Calculated properties

Cs2TlLaO4 (I-4) by r2SCAN+rVV10 → volume 23.0 A^3/atom
monoclinic K₂MgU₂Se₆ (#12) by r2SCAN+rVV10 → volume 30.5 A^3/atom
IrCuZnGa (I-4m2) by DFT (PBEsol) → volume 13.2 A^3/atom
trigonal CaBAsO₅ (#152) by r2SCAN meta-GGA → volume 11.6 A^3/atom
tetragonal vanadium(II) oxide (VO) (#129) by HSE06 hybrid DFT → volume 8.6 A^3/atom; vs observed: VO (Fm-3m): volume = 8.74 Å³/atom (diffraction)
SrCaMgP2 (Cmc21) by r2SCAN meta-GGA → volume 24.9 A^3/atom
Zr2TiPd4P4 (Pm) by r2SCAN meta-GGA → volume 16.3 A^3/atom
Cs2RbNpF8 (I-4m2) by r2SCAN meta-GGA → volume 21.1 A^3/atom
orthorhombic W₅MoAlNi (#25) by HSE03+SOC → volume 14.9 A^3/atom
rhombohedral CdGaF₆ (#148) by r2SCAN meta-GGA (remark: doubtful) → volume 13.1 A^3/atom
triclinic Ga₂TaTe₅ (#2) by r2SCAN+rVV10 → volume 31.3 A^3/atom
rhombohedral ZnReF₆ (#148) by r2SCAN meta-GGA → volume 13.0 A^3/atom
D019 MoIr₃, +0.75% biaxial strain parallel to (0001) by r2SCAN meta-GGA → volume 14.5 A^3/atom; vs observed: unstrained MoIr3 (P63/mmc): volume = 14.29 Å³/atom (diffraction)
monoclinic C₆H₁₃FO₅ (#4) by r2SCAN+rVV10 → volume 7.5 A^3/atom; vs observed: volume = 7.88 Å³/atom (150 K, diffraction)
YRu3AlSn (P6/mmm) by r2SCAN meta-GGA → volume 18.1 A^3/atom
cubic VFeCoGa (#216), +0.8% strain applied along the [001] axis by SevenNet-l3i5 (machine-learned potential) → volume 11.9 A^3/atom
MoₓSi₁₋ₓTe₂ (x = 0.967) (#194), random-alloy phase by r2SCAN+rVV10 → volume 25.8 A^3/atom
AgSnSb (Ima2) by PET-OMAD-S (machine-learned potential) → volume 23.2 A^3/atom
tetragonal TiHfCN (#99) by SOGGA → volume 10.8 A^3/atom
hexagonal YHfCu₂Ga₂ (#187) by r2SCAN meta-GGA → volume 17.7 A^3/atom
monoclinic SrFeNpO₅ (#15) by r2SCAN+U → volume 15.2 A^3/atom
Ti5FeSb3 (P63/mcm) by r2SCAN meta-GGA → volume 17.6 A^3/atom
rhombohedral La₈P₃Te₄Se (#166) by r2SCAN+rVV10 → volume 30.6 A^3/atom
BiInS2 (P3m1) by r2SCAN+rVV10 → volume 24.7 A^3/atom